orthorhombic Bi₂TeO₅ in Aem2, vanadium atom occupying a Te lattice site, 1 out of 4; HSE06+D3(BJ); theoretical ε(lowest unoccupied) − ε(highest occupied): 2.465 eV; total magnetization of the cell: 1 μB; highest spin moment of any atom: 0.735 μB
orthorhombic Cs₂K₃O in Immm; DFT (PBEsol); magnetic moment per atom: 0.00 μB per atom
monoclinic Bi₇Ti₄TaO₂₁ in C2; r2SCAN meta-GGA; minimum Ti–O interatomic distance: 1.76 angstrom; minimum Ta–O interatomic distance: 1.86 angstrom; minimum Bi–O interatomic distance: 2.18 angstrom
tetragonal W₃Ge₄ in I4/mmm; HISS+SOC; theoretical E_g: 0.00 eV
Tl₂Pt₂O₇ pyrochlore, 600 K; r2SCAN meta-GGA; lattice component of thermal conductivity (κ_l): 5.0 W/m-K; lattice thermal conductivity without isotope scattering: 5.0 W/m-K; κ_ph with boundary scattering for 100 nm grains: 3.2 W/m-K; phonon thermal diffusivity: 1.6 mm²/s; volumetric specific heat at constant volume: 3.18 MJ/(m³ K); specific-heat-weighted anharmonic phonon linewidth in percent of frequency: 2.2
orthorhombic Cs₂Li₂CdHgSe₄ in C222; r2SCAN meta-GGA; mean atomic volume: 28.9 Å^3/atom
trigonal CoNiCu₄ in P3m1, (112̄0) facet, 6.2 Å slab; DFT (PBEsol); D(E) averaged from about 0.2 eV below to about 0.2 eV above E_F: 0.746 states/eV per atom; spin polarisation in the vicinity of the Fermi level: -53.74 %; highest spin moment of any atom: 1.877 μB
ZrGe–3C-SiC (110) interface; r2SCAN with HSE06 band edges (remark: this method failed its lab check); n-type Schottky barrier height: 0.50 eV; p-type Schottky barrier height: 1.72 eV
Ca2Al2O5 in Ima2, interstitial O, in the growth that favours it most; r2SCAN with HSE06 band edges (remark: further charges may be stable); defect formation energy of the 0 charge state for E_F at the valence band edge: 1.87 eV; defect formation energy of the -1 charge state for E_F at the valence band edge: 3.34 eV; defect formation energy of the -2 charge state for E_F at the valence band edge: 4.85 eV
hexagonal La₂IrGe₃ in P6/mmm, Cu atom occupying an Ir lattice site, 1 out of 4; r2SCAN meta-GGA; D(E) averaged from about 0.4 eV below to about 0.4 eV above E_F: 0.422 states/eV per atom
monoclinic GaICl in C2/m; r2SCAN+rVV10; electric field gradient V_zz at Ga: -12.2 ×10²¹ V/m²; asymmetry parameter of the electric field gradient at Ga: 0.51; magnitude of e²qQ/h at the Ga site: 50.3 MHz; maximum gallium nuclear quadrupole resonance (NQR) frequency: 26.2 MHz; electric field gradient V_zz at I: -48.4 ×10²¹ V/m²; asymmetry parameter of the electric field gradient at I: 0.38
monoclinic SiTe₂ in P2₁/c; r2SCAN+rVV10; bulk modulus: 14 GPa
monoclinic Ti₃TaNb in C2/m; r2SCAN meta-GGA; Ti 3d partial density of states at the Fermi level per eV per Ti atom: 1.16; Ta 5d partial density of states at the Fermi level per eV per Ta atom: 0.83; Nb 4d partial density of states at the Fermi level per eV per Nb atom: 0.84
SrPt3ZnB in P6/mmm; r2SCAN meta-GGA; electric field gradient V_zz at Zn: -7.50 ×10²¹ V/m²; asymmetry parameter of the electric field gradient at Zn: 0.00; magnitude of e²qQ/h at the Zn site: 22.1 MHz; maximum zinc nuclear quadrupole resonance (NQR) frequency: 6.64 MHz
C11H11BrN2O2S in P-1; r2SCAN+rVV10; average atomic basin volume of carbon from Bader analysis: 9.4 Å^3; average atomic basin volume of hydrogen from Bader analysis: 5.8 Å^3; average atomic basin volume of oxygen from Bader analysis: 13.3 Å^3; average atomic basin volume of nitrogen from Bader analysis: 16.7 Å^3; average atomic basin volume of sulfur from Bader analysis: 25.7 Å^3; average atomic basin volume of bromine from Bader analysis: 36.6 Å^3
tetragonal ZnF₂ in P4₂/nmc; r2SCAN meta-GGA; hull distance: 64 meV/atom; cohesive energy: 3.60 eV atom⁻¹; density ρ: 5.15 g/cm3; vs measured: ZnF2 (P42/mnm): cohesive energy = 244.8 kcal/mol; ZnF2 (tetragonal, P42/mnm): density = 4.84 g/cm³
chalcopyrite CuAlS2 in I-42d, (110) surface; r2SCAN meta-GGA; surface energy σ: 0.64 J m⁻²
Sr3SeS2 in P-3m1, electrons; HSE06+SOC; maximum power factor divided by relaxation time at room temperature: 10 ×10¹⁰ W/(m K² s); maximum power factor divided by relaxation time at 600 K: 29 ×10¹⁰ W/(m K² s); maximum power factor divided by relaxation time at 900 K: 52 ×10¹⁰ W/(m K² s)
Ba4Ir3O10 in Cmce; r2SCAN meta-GGA; mean atomic volume: 14.9 Å^3/atom; vs measured: volume = 14.98 Å³/atom (diffraction)
monoclinic HfZrTa₂Se₈ in C2/m; rVV10; mean atomic volume: 24.2 Å^3/atom
monoclinic Ca₂Bi₁₀O₁₇ in Cm; HSE06 hybrid DFT; theoretical smallest direct band-gap energy E_g,dir: 2.94 eV; theoretical SOC-corrected band gap: 2.77 eV; theoretical min. direct gap (incl. SOC): 2.80 eV
tetragonal MoO₂ (100) on an orthorhombic Si₂CN₄ (100) substrate; r2SCAN+rVV10 with HSE06 band edges (remark: this method failed a lab check: a barrier's change between two metals on one substrate); n-type Schottky barrier height: 3.86 eV; p-type Schottky barrier height: 1.90 eV
ferroelectric NaNO₂; r2SCANh (remark: the highest polar mode's); TO phonon frequency at Γ: 1404 cm-1
orthorhombic Hf₂TaNbC₄ in Pmm2; MACE-MPA-0 (machine-learned potential); lowest optical phonon frequency at Γ (imaginary shown as negative): 111.5 cm-1
hexagonal ZrIr₃B₄ in P6₃/m, iridium-193 Mössbauer spectra; r2SCAN meta-GGA; δ_IS (Ir, rel. to Ir metal): 0.14 mm/s
orthorhombic Rb₂Pt₃S₄ in Fmmm, Rb-on-Pt antisite defect, 8e site at (0.25, 0.25, 0), most favorable growth conditions for the defect; r2SCAN+rVV10 with HSE06 band edges (remark: further charges may be stable); defect formation energy of the 0 charge state for E_F at the valence band edge: 2.57 eV; defect formation energy of the -1 charge state for E_F at the valence band edge: 3.21 eV
rhombohedral Rb₃YI₆ in R3̄; r2SCAN+rVV10; directional harmonic mean hole mass ⟨1/m_h*⟩⁻¹: 0.941 m_e
delafossite LaCuO₂ in R3̄m, (022̄1) facet, terminated by half a plane of La over O; r2SCAN meta-GGA; theoretical surface bandgap E_g: 2.07 eV
Ba2TlVO6 in R-3, on the lattice of Ba2TlNbO6; DFT (PBEsol); G_VRH: 32.63 GPa; VRH-averaged elastic modulus E: 87.97 GPa; C11: 139.3 GPa; C12: 82.15 GPa; C13: 64.45 GPa
Cr2Ni9Ge in P4/mmm; r2SCAN meta-GGA; magnitude of e²qQ/h at the Ge site: 0.331 MHz; maximum germanium nuclear quadrupole resonance (NQR) frequency: 0.055 MHz
Pb5ZrTi4O15 in Cmm2, (010) surface, ending in half a plane of O over PbTiO, 2 O, PbTiO, 2 O and PbZrO, from the bulk band edges; HSE06 hybrid DFT; E_vac − E_CBM: 3.29 eV
orthorhombic TiMoGe₂Si₂ in Amm2; DFT (PBEsol); lowest optical phonon frequency at Γ (imaginary shown as negative): 135.0 cm-1